DFT results

LaMg5Ag2 [Immm] / r²SCAN / superconducting gap: 0.020 meV / London penetration depth: 45 nm / coherence length: 5000 nm / Sommerfeld coefficient with phonon enhancement: 15 mJ/(K² mol of formula units) / states of both spins at Fermi level: 0.57 per eV per atom / plasma energy: 5.1 eV
K2Eu2BiSb [P4mm] / r2SCAN+rVV10 / energy above hull: 66 meV/atom / cohesive energy: 2.84 eV/atom / density: 4.72 g/cm³ / formation energy with spin-orbit coupling: -0.836 eV/atom
Ca4TeSBr2 [P2/m] / r²SCAN / mean distance from Br to its 6 nearest neighbours: 3.112 Å
niobium nitride [Fm-3m] / HSE06+D3 / elastic constant C33: 862 GPa / elastic constant C44: 96.3 GPa / elastic constant C66: 96.3 GPa; vs experimental value: C44 = 117 GPa (295 K, neutron scattering)
TbMn6Sn4Ge2 [P6/mmm] / r²SCAN / formation energy: -0.25 eV per atom
Be3Mn4Ge3O12Se [P-43n] / r2SCAN+U / nearest neighbours (Be–O): 1.64 Å / nearest neighbours (Ge–O): 1.75 Å / nearest neighbours (Mn–O): 2.06 Å / nearest neighbours (Mn–Se): 2.56 Å
magnesium heptaboride [Imma] / r²SCAN / energy above hull: 0.0 meV/atom / cohesive energy: 5.79 eV/atom / density: 2.64 g/cm³; vs experimental value: density = 2.59 g/cm³ (MgAlB14 type, powder)
WFeCo [Imma] / r²SCAN / log moment slope with log volume: 2.87 / hydrostatic bulk modulus: 174 GPa
K2Li4SbAs [Pmm2], +0.75% isotropic strain within the (001) plane / DD-r2SCANH / calculated band gap: 1.79 eV
Y2ReIr3 [R-3m], (02-21) surface / r²SCAN / work function: 3.88 eV
PdZrSe2 [P21/c] / r2SCAN+rVV10 / hole density of states mass: 1.0 m_e / effective density of valence states at 300 K: 2.6e+19 per cm³ / distance to the next valence band: 0.15 eV
AlCr2VO6 [R3] / HSE06 / sizes of the largest moments within atomic spheres (Cr): 2.43 μB / sizes of the largest moments within atomic spheres (V): 1.52 μB